trigonal ZnSe (P3m1), ε$_{biax}$ = +3% in the (0001) plane by TASK => computed lowest direct bandgap 2.589 eV [experiment: unstrained ZnSe (cubic, F-43m): band gap = 2.67 eV (300 K)]
BaZnTiSe4, (100) film, about 12 Å thick (on the ordered crystal's own axes), with S for the outermost Se by hybrid DFT (HSE06) => computed lowest direct bandgap 2.980 eV
orthorhombic Mg$_2$WO$_5$ (Cmcm) by r2SCAN0 => computed lowest direct bandgap 5.291 eV
rhombohedral K$_2$CdSnBr$_6$ (R3) by GW (G0W0@r2SCAN) => computed lowest direct bandgap 3.820 eV
orthorhombic MgZnAl$_4$O$_8$ (Amm2) by hybrid DFT (HSE06) => computed lowest direct bandgap 6.245 eV, median optical transition energy 14.62 eV
LaZnGeI (R-3m) by r2SCAN+D3(BJ) => computed lowest direct bandgap 1.070 eV
tetragonal MgZn$_2$O$_3$ (I4/mmm) by BLYP+D3(BJ) => computed lowest direct bandgap 2.752 eV [experiment: MgZn2O3 (alloy, P63mc): band gap = 3.99 eV (film, optical transmission)]
Li2LaBiTe4 (P2/m) by HISS+SOC => computed lowest direct bandgap 1.391 eV, harmonic average of the effective mass of holes over crystal directions 0.254 m₀
montroydite (HgO) (Pnma) by HSE06+D3 => computed lowest direct bandgap 3.014 eV, harmonic average of the effective mass of holes over crystal directions 1.238 m₀
rhombohedral Si$_3$H$_{12}$GaN (R3m) by HSE06+D3 => computed lowest direct bandgap 5.626 eV
β-Lu$_2$Si$_2$O$_7$ by DFT (r2SCAN) => computed lowest direct bandgap 5.312 eV [experiment: optical gap = 7.15 eV (10 K, exciton peak in synchrotron VUV luminescence excitation)]
trigonal SrNiSeO$_6$ (P312) by GW (G0W0@PBE) => computed lowest direct bandgap 2.518 eV
BeZn4S5 (I-4m2), +1.2% biaxial strain in the (001) plane by HISS => computed lowest direct bandgap 4.303 eV, E(ε) − E(0) 1.829 meV/atom, ⟨σ$_∥$⟩ (tension positive) 1.309 GPa
rhombohedral Be$_2$Zn$_3$S$_5$ (R3m), +2.4% strain applied along the [0001] axis by hybrid DFT (HSE06) => computed lowest direct bandgap 3.716 eV
alpha-Sn (Fd-3m), (311) surface, 9.9 Å film, hydrogen-capped by DFT (r2SCAN) => computed lowest direct bandgap 0.944 eV [experiment: bulk Sn (α, Fd-3m): band gap = 0.0 eV (0 K)]
Hf2SSe3 (Pm) by LC-ωPBE => computed lowest direct bandgap 5.833 eV [experiment: Hf2SSe3 (alloy, P-3m1): band gap = 1.35 eV (300 K, optical absorption edge)]
ramsdellite TiO$_2$, -1.2% strain applied along the [001] axis by DFT-PBEsol => computed lowest direct bandgap 2.681 eV [experiment: unstrained TiO2 (anatase, I41/amd): smallest direct gap = 3.98 eV (experiment quoted from earlier work)]
chalcopyrite AgAlSe$_2$, +2% [001] uniaxial strain, lateral dimensions fixed by hybrid DFT (HSE06) => computed lowest direct bandgap 2.267 eV, E(ε) − E(0) 1.974 meV/atom, σ (uniaxial, tension positive) 1.343 GPa [experiment: unstrained AgAlSe2 (I-42d): band gap = 2.5 eV]
orthorhombic InBiO$_4$ (Cmcm) by mBJ => computed lowest direct bandgap 1.809 eV
orthorhombic InAlAsSb (Pmm2), at p = 2 GPa by M06-SX => computed lowest direct bandgap 1.028 eV
Hg3ZnTe4 (R3m) by HISS => computed lowest direct bandgap 0.644 eV
ZrSnO4 (I-4m2), (100) surface, 4.0 Å film by hybrid DFT (HSE06) => computed lowest direct bandgap 4.657 eV
Mg2HgZn3Te6 (P3m1) by GW (G0W0@r2SCAN) => computed lowest direct bandgap 1.536 eV
zinc-blende BN by TM => computed lowest direct bandgap 9.128 eV [experiment: BN (hexagonal (layered), P63/mmc): smallest direct gap = 6.42 eV (film, 300 K, photocurrent excitation spectroscopy)]